DFT results

## tetragonal Hf₂CrPt₉ (space group P4/mmm, #123)
DFT-r2SCAN results
magnetisation: 0.20 T
spin polarisation at Fermi level: 42 %

## trigonal KCaRu₂O₈ (space group P3̄m1, #164)
DFT-r2SCAN results
magnetisation: 0.16 T
spin polarisation at Fermi level: 100 %

## GaNpCl4 (space group R-3m)
r2SCAN+rVV10 results
magnetisation: 0.28 T

## Cs2RbPa3S8 (space group P1)
r2SCAN+rVV10 results
magnetisation: 0.048 T
spin polarisation at Fermi level: 100 %

## SrCuZnF6 (space group C2)
DFT-r2SCAN results
magnetisation: 0.095 T

## 6H-BaRuO3 (space group P63/mmc)
DFT-r2SCAN results
magnetisation: 0.35 T
spin polarisation at Fermi level: -100 %
experiment: BaRuO3 (3C cubic perovskite, Pm-3m): saturation moment per atom = 0.16 μB

## Tl2Cr2TaSe6 (space group C2/m)
r2SCAN+rVV10 results
magnetisation: 0.30 T
spin polarisation at Fermi level: 100 %

## monoclinic MgV₂Se₄ (space group C2/m, #12)
DFT-r2SCAN results
magnetisation: 0.32 T

## monoclinic Li₄GdBiO₆ (space group C2, #5)
DFT-r2SCAN results
magnetisation: 0.60 T

## tetragonal Sc₃RhO (space group I4/mcm, #140)
DFT-r2SCAN results
magnetisation: 0.14 T
spin polarisation at Fermi level: 8 %

## orthorhombic FeAlB (space group Pmma, #51)
DFT-r2SCAN results
magnetisation: 0.26 T
spin polarisation at Fermi level: -21 %

## Ta4MnCo (space group I422)
DFT-r2SCAN results
magnetisation: 0.24 T
spin polarisation at Fermi level: -22 %

## cubic SrVO₃ (space group Pm3̄m, #221)
r2SCAN+U results
magnetisation: 0.21 T
spin polarisation at Fermi level: 100 %

## orthorhombic Mg₂MnNi₂ (space group Immm, #71)
DFT-r2SCAN results
magnetisation: 0.64 T
spin polarisation at Fermi level: -2 %

## monoclinic MnAg₂Au₆ (space group C2/m, #12)
DFT-r2SCAN results
magnetisation: 0.33 T
spin polarisation at Fermi level: -4 %

## hexagonal Hf₂CoAl₃ (space group P6₃/mmc, #194)
DFT-r2SCAN results
magnetisation: 0.21 T
spin polarisation at Fermi level: 68 %

## monoclinic AgMn₃I₈ (space group C2/m, #12)
r2SCAN+U+rVV10 results
magnetisation: 0.41 T
spin polarisation at Fermi level: 73 %

## monoclinic Cu₂SbBr₆ (space group C2/m, #12)
r2SCAN+rVV10 results
magnetisation: 0.044 T
spin polarisation at Fermi level: -98 %

## ZrTa2Co9 (space group R-3m)
DFT-r2SCAN results
magnetisation: 1.00 T
spin polarisation at Fermi level: -37 %

## Sr4CaMn2O6S2 (space group P-4m2)
DFT-r2SCAN results
magnetisation: 0.37 T
spin polarisation at Fermi level: 100 %

## tetragonal MnCrTiO₆ (space group P4₂nm, #102)
r2SCAN+U results
magnetisation: 0.66 T

## hexagonal Zr₂IrGa₃ (space group P6₃/mmc, #194)
DFT-r2SCAN results
magnetisation: 0.17 T
spin polarisation at Fermi level: 1 %

## monoclinic Mn₂CrSe₆ (space group C2/m, #12)
r2SCAN+rVV10 results
magnetisation: 0.50 T
spin polarisation at Fermi level: 45 %

## monoclinic Ag₄Br₂Cl₂F (space group C2/m, #12)
r2SCAN+rVV10 results
magnetisation: 0.056 T
spin polarisation at Fermi level: -51 %